Computed values

crystal, space group, case, method, remark, result, expt.
GaCu2Sr2, "Immm, No. 71", -, r²SCAN, -, unscreened plasma energy of free electrons 4.01 eV; least unscreened plasma energy over polarisations 2.20 eV; lowest plasmon 3.08 eV; width of clear window above plasmon 0.00 eV; plasmonic quality −ε1/ε2 at 633 nm 0.66; sunlight absorbed by an opaque piece 37 %, -
Cs2HgC2O6, "C2/m, No. 12", -, HSE, -, computed least direct gap 2.59 eV; computed band gap with spin-orbit coupling 2.53 eV; computed least direct gap with spin-orbit coupling 2.57 eV, -
P6422 TaSi2(10-10) on I41/amd Mo2N(101), -, -, r2SCAN+rVV10, -, work of separation 5.24 J/m²; shortest distance across 2.15 Å; contact potential 0.210 eV, -
InCo2Sc, "Pmma, No. 51", -, r²SCAN, -, states at the Fermi level per eV per atom of its element (Sc 3d) 0.53; states at the Fermi level per eV per atom of its element (Co 3d) 0.61; states at the Fermi level per eV per atom of its element (In 5s) 0.027; states at the Fermi level per eV per atom of its element (In 5p) 0.20, -
Sc3AsSe2, "Immm, No. 71", -, r²SCAN, "metallic, and in good metals electrons carry most of the heat", bulk over shear modulus 1.64; longitudinal sound speed 5.63 km/s; transverse sound speed 3.26 km/s; mean sound speed 3.62 km/s; Debye temperature 394 K; minimum lattice thermal conductivity 0.90 W/(m K), -
W3HfTl2O12, "R-3m, No. 166", -, r²SCAN, -, mean Bader charge (Tl) 0.87 e; mean Bader charge (Hf) 2.76 e; mean Bader charge (W) 3.20 e; mean Bader charge (O) -1.17 e, -
WVS2Se2, P-6m2, -, rVV10, -, volume 20 Å³/atom, -
Zn2RbBO3Cl2, "R32, No. 155", -, r²SCAN, -, volume 22 Å³/atom, -
Pt3NiAl5, P3m1, "(11-20) surface, 8.3 Å film", r²SCAN, -, mean distance to the nearest neighbour 2.450 Å; distance between the film's outermost nuclei 6.563 Å; shortest distance between two atoms 2.397 Å, -
ordered Mn3In0.5Ga0.5C, "Fm-3m, No. 225", +2% uniaxial deformation along [001], HSE, -, magnetic moment 2.4 μB/atom, -
CrCs2P3O10, "P21/c, No. 14", -, HSE, -, sizes of the largest moments within atomic spheres (Cr) 2.45 μB, -
PtV3N, "Pm-3m, No. 221", -, LDA, -, Poisson's ratio (Hill average) 0.283; longitudinal speed of sound in a polycrystal 6.771 km/s; transverse speed of sound in a polycrystal 3.723 km/s; elastic Debye temperature 547.3 K, -
C14H19NO5, "P-1, No. 2", -, r2SCAN+rVV10, -, mean Bader charge (C) 0.40 e; mean Bader charge (O) -1.18 e; mean Bader charge (N) -1.22 e, -
MgxZn1−xTe (x = 0.114), "P63mc, No. 186", randomly mixed alloy, r2SCAN+rVV10, -, volume 29 Å³/atom, -
Hf6Zn7, R-3m, -, r²SCAN, -, bulk modulus 118 GPa, -
L12 Ni3Cr, -, -, MS-PBEl, -, density of states within about 0.2 eV of the Fermi level 0.987 states/eV per atom; mean Fermi velocity 2.076 10⁵ m/s; spin polarisation near the Fermi level 71.30 %; largest spin moment on one atom 2.588 μB, -
Cs3Pu2ZrSe6, C2/m, -, r2SCAN+rVV10, -, states at the Fermi level 0.51 per eV per atom, -
Zn4Ca2B4ON, "Cmmm, No. 65", -, PET-OMat-S (machine-learned potential), -, shear modulus (Hill average) 58.86 GPa; Young's modulus (Hill average) 149.9 GPa; Poisson's ratio (Hill average) 0.273; longitudinal speed of sound in a polycrystal 6.401 km/s; transverse speed of sound in a polycrystal 3.575 km/s; elastic Debye temperature 511.0 K, -
wollastonite-2M (monocalcium silicate), -, -, r²SCAN, -, elastic constant (C44) 66.8 GPa; elastic constant (C55) 29.9 GPa; elastic constant (C66) 45.1 GPa; elastic constant (C15) 4.6 GPa; elastic constant (C25) -2.7 GPa; elastic constant (C35) 11.2 GPa, -
Cs2UO4, I4/mmm, -, r2SCAN+D4, -, formation energy -2.9 eV/atom, formation enthalpy -1931 kJ/mol (298.15 K)
AlPt3Si5, "C2/c, No. 15", -, r²SCAN, -, bulk modulus 169 GPa, -
PdSi (011) (MnP structure) covered by Sb (0001), -, -, r2SCAN+rVV10, -, work of separation 0.95 J/m²; contact angle 0 degrees; spacing 2.15 Å, -
Na2AgMgF6, P21/c, -, HSE, -, sizes of the largest moments within atomic spheres (Ag) 0.64 μB, -
ZrCeBa3S6, "R-3c, No. 167", -, r2SCAN+rVV10, -, energy above hull 0.0 meV/atom; cohesive energy 5.59 eV/atom; density 4.66 g/cm³, -
C14H14Br2NbO4, "C2/c, No. 15", -, r2SCAN+rVV10, -, field gradient Vzz (Nb) 6.90 ×10²¹ V/m²; field gradient's asymmetry (Nb) 0.39; quadrupole coupling size (Nb) 53.4 MHz; highest NQR line (Nb) 8.78 MHz; field gradient Vzz (Br) 29.2 ×10²¹ V/m²; field gradient's asymmetry (Br) 0.19, -
VScTe2O8, "P21/c, No. 14", -, r2SCAN+rVV10, -, hole density of states mass 7.7 m_e; effective density of valence states at 300 K 5.4e+20 per cm³; distance to the next valence band 0.00 eV, -
cesium manganese(II) hexacyanoferrate(II) (Cs2MnFe(CN)6), "Fm-3m, No. 225", -, r²SCAN, -, site moments (Mn) 4.22 μB; site moments (Fe) 0.06 μB, -
ordered CdTe0.25Se0.75, "Pmm2, No. 25", "Te on the Se site, Wyckoff position 2g (0, 0.26, 0.78), chemical potential limit giving the lowest defect formation energy", r2SCAN+rVV10 with HSE06 band edges, -, formation energy with Fermi level at valence band top (charge 0) 0.01 eV, -
Zn3NiSr4, "Pmm2, No. 25", -, r²SCAN, -, shear modulus 12.1 GPa; Young's modulus 31.4 GPa; Poisson ratio 0.30; density 4.20 g/cm³; hydrostatic bulk modulus 25.7 GPa; universal anisotropy index 2.0, -
HgPbK2O4, "P2/m, No. 10", -, r²SCAN, -, electron effective mass 0.37 m_e, -
BeCdSn2As4, I-4, -, r2SCAN+rVV10, -, field gradient Vzz (Be) 0.015 ×10²¹ V/m²; field gradient's asymmetry (Be) 0.00; quadrupole coupling size (Be) 0.020 MHz; highest NQR line (Be) 0.010 MHz; field gradient Vzz (Cd) -2.11 ×10²¹ V/m²; field gradient's asymmetry (Cd) 0.00, -
Hf3Si2N2, "P63/mmc, No. 194", -, r²SCAN, -, volume 14 Å³/atom, -